Simulation summary

r2SCAN+rVV10 run on Bi4Pd4La (I4/m) (remark: metallic, and in good metals electrons carry most of the heat) finished: K/G = 3.36, speed of longitudinal sound waves = 3.01 km s⁻¹, transverse acoustic velocity = 1.39 km s⁻¹, Debye sound velocity vD = 1.57 km s⁻¹, Debye temperature = 160 K, minimum lattice contribution to the thermal conductivity = 0.38 W/m·K
r2SCAN run on InNiEr (P-62m) finished: volume per atom = 19.4 A^3/atom
r2SCAN run on Pd4Ti5P4 (I4/m) finished: imaginary part of the interband dielectric function at 0.5 eV = 67, imaginary part of the interband dielectric function at 0.75 eV = 48, imaginary part of the interband dielectric function at 1 eV = 29, imaginary part of the interband dielectric function at 1.25 eV = 28, imaginary part of the interband dielectric function at 1.5 eV = 28, imaginary part of the interband dielectric function at 2 eV = 19
HSE06+D3 run on HgO (P3_221), under uniaxial strain of +2% in the [11-20] direction (remark: doubtful: two programs disagree under rev-vdW-DF2) finished: volume per atom = 17.4 A^3/atom [experiment: unstrained HgO (Imm2): volume 16.13 Å³/atom (diffraction)]
r2SCAN run on Sr2SnO8H8 (P2_1/c), (0 1 0) surface, outermost layer H, subsurface O finished: occupied surface-state energy relative to the VBM = 0.30 eV, scalar surface stress ½ Tr f (positive if tensile) = 0.5 N/m
MACE-MPA-0 (machine-learned potential) run on Co2YGe2 (I4/mmm) finished: min. optical phonon freq. at Γ (imag. as negative) = 102.1 cm⁻¹
r2SCAN run on ZnLa6Ge (I4/mmm) finished: Fermi-level density of states = 0.78 per eV per atom
r2SCAN run on SnMn2Ge (P2_1) finished: largest site-resolved magnetic moment = 3.65 Bohr magnetons, μ_0M_s = 0.00 T, absolute spin polarisation at the Fermi level = 0.00 %, energy of the lowest non-ferromagnetic order relative to the ferromagnetic state = -67 meV per magnetic atom
HSE06 with spin–orbit coupling run on Ag6SrF8 (R-3), hole carriers (remark: The holes are so heavy that they may hop rather than move in bands, which the calculation assumes) finished: thermopower at 900 K for a doping level of 1e+18 cm⁻³ = 931 uV/K, thermopower at 900 K for a doping level of 1e+19 cm⁻³ = 733 uV/K, thermopower at 900 K for a doping level of 1e+20 cm⁻³ = 534 uV/K, thermopower at 900 K for a doping level of 1e+21 cm⁻³ = 338 uV/K
r2SCAN run on Ni5Ge (C2/m), (1 0 0) surface, outermost layer NiGe, subsurface 2 Ni and, on the other side, outermost layer 2 Ni, subsurface 2 Ni finished: average surface energy = 2.11 J m⁻², mean direction-averaged surface stress (tensile positive) = 2.2 N/m
r2SCAN run on Os4CaSi2 (Cmmm) finished: Ca 3d projected DOS at the Fermi level (states/eV per Ca atom) = 0.088, Os 5d projected DOS at the Fermi level (states/eV per Os atom) = 0.22, Si 3p projected DOS at the Fermi level (states/eV per Si atom) = 0.057
r2SCAN+rVV10 and r2SCAN run on Ba5SrS6 (C2/m) finished: wavenumber of the most intense infrared band = 153 cm⁻¹, intensity of the strongest IR band = 1202 km/mol, sum of IR intensities = 4407 km/mol, largest ωLO among the polar modes = 265 cm⁻¹